Calculated properties

* monoclinic Mn2Pd8In (No. 12): DFT (r2SCAN) V/N 15.3 Å³ per atom
* triclinic Au3Sb2Te2 (No. 2): r2SCAN+rVV10 V/N 26.7 Å³ per atom
* GaAl3P3Sb (Cm), at 1 GPa: hybrid DFT (HSE06) V/N 22.2 Å³ per atom
* In2PbGeTe2 (Cm): rVV10 V/N 36.3 Å³ per atom
* tetragonal Mn2Si (No. 129): DFT (r2SCAN) V/N 12.0 Å³ per atom
* Rb3PmEr2S6 (C2/m): r2SCAN+rVV10 V/N 27.1 Å³ per atom
* rhombohedral In6GaP2Sb5 (No. 160), under 3 GPa: DFT (r2SCAN) V/N 30.0 Å³ per atom
* rhombohedral Sr2BiI (No. 166): r2SCAN+rVV10 V/N 40.3 Å³ per atom
* orthorhombic Hf3NiIr2Cu3Al3 (No. 44): DFT (PBEsol) V/N 14.7 Å³ per atom
* tetragonal Ca2PtGaN (No. 123): DFT (r2SCAN) V/N 19.2 Å³ per atom
* monoclinic Au6Al2Sn (No. 12): DFT (r2SCAN) V/N 18.9 Å³ per atom
* orthorhombic La3IrSn (No. 62): DFT (r2SCAN) V/N 31.0 Å³ per atom
* Sc3HfN4 (I4/mmm): DFT (r2SCAN) V/N 11.4 Å³ per atom
* trigonal Mn2NiPt9 (No. 164), (0001) biaxial strain, ε = +2.4%: hybrid DFT (HSE06) (remark: doubtful) V/N 15.3 Å³ per atom
* chalcopyrite ZnSiAs2: HSE06+D3 V/N 20.8 Å³ per atom
* FeTiSnO6 (P21): r2SCAN+U+rVV10 V/N 11.4 Å³ per atom
* tetragonal Sr2Ir2AlSi (No. 99), (001) biaxial strain, ε = -4.5%: MACE-MPA-0 (machine-learned potential) V/N 23.9 Å³ per atom
* orthorhombic ZnTiO3 (No. 62): DFT (PBEsol) V/N 9.8 Å³ per atom
* orthorhombic SrW4Ge (No. 51): DFT (r2SCAN) V/N 20.3 Å³ per atom
* hexagonal LaN (No. 194): optB88-vdW V/N 18.4 Å³ per atom; vs lab value: LaN (Fm-3m): volume 18.30 Å³/atom (diffraction)
* rhombohedral InGa4Sb5 (No. 160): HSE12s V/N 30.1 Å³ per atom
* orthorhombic K2AuAs (No. 63): DFT (r2SCAN) V/N 29.5 Å³ per atom
* tetragonal NaTaN2 (No. 122): DFT (r2SCAN) V/N 15.6 Å³ per atom
* monoclinic Cu2GeS3: hybrid DFT (HSE06) V/N 18.6 Å³ per atom